Simulation summary

Compound & Symmetry & System & expt. & Functional & Result \\
\hline
Nb2Ni & Fmmm & - & - & TM & E$_{form}$ -0.09 eV/atom \\
YMgSn2 & I-42m & - & - & r2SCAN meta-GGA & volumetric mass density 5.82 g/cm3; formation energy ΔE$_{cp}$ relative to the most competing phases -7 meV per atom; atomisation energy per atom 3.65 eV/atom; D(E$_{F}$) 0.19 per eV per atom \\
K3TeO4F & P-43m & - & - & HSE06 hybrid DFT & computed bandgap energy 5.08 eV \\
monoclinic MgY$_{2}$HfO$_{6}$ & P2$_{1}$/c & - & - & DFT (PBEsol) & compression modulus 157 GPa \\
tetragonal Ni$_{5}$S$_{4}$ & I$\bar{4}$2m & - & - & r2SCAN meta-GGA & ε$_{2}$ at 3 eV excluding the intraband (Drude) term 7.9; ε$_{2}$ at 5 eV excluding the intraband (Drude) term 4.8 \\
cubic Ba$_{2}$Au & Fm$\bar{3}$m & - & - & r2SCAN meta-GGA & computed SOC-corrected band gap 0.00 eV \\
hexagonal BaPt$_{3}$Cu$_{2}$ & P6/mmm & - & - & r2SCAN meta-GGA & density of states within about 0.4 eV of the Fermi energy 0.484 states/eV per atom \\
orthorhombic RhIr$_{2}$Pt & Pmm2 & - & - & r2SCAN meta-GGA & σ$_{abs}$/V for a small spherical nanoparticle in water at λ = 400–700 nm 7.0 μm²/μm³; σ$_{abs}$/V for a small spherical nanoparticle in water at λ = 700–1350 nm 1.5 μm²/μm³ \\
tetragonal LuNi$_{2}$B$_{2}$C & I4/mmm & - & Debye temperature 360 K (calorimetric, specific heat) & optB88-vdW & longitudinal velocity of sound 5.82 km/s; shear sound velocity 2.95 km/s; Debye temperature T$_{D}$ 442 K \\
Ba8Pt3Cu & R-3m & - & - & r2SCAN+rVV10 & computed bandgap energy 0.00 eV \\
orthorhombic MoNi$_{6}$Sb & Pmm2 & 121Sb Mössbauer spectrum & - & r2SCAN meta-GGA & Sb isomer shift relative to InSb 3.89 mm/s; eQV_zz(Sb) 0.59 mm/s; V$_{zz}$ at the Sb nucleus -1.36 ×10²¹ V/m²; quadrupole asymmetry parameter for antimony 0.28 \\
YRh5As2 & Immm & - & - & r2SCAN meta-GGA & real part of the relative permittivity at 633 nm -2.4; imaginary dielectric function ε$_{2}$(633 nm) 23 \\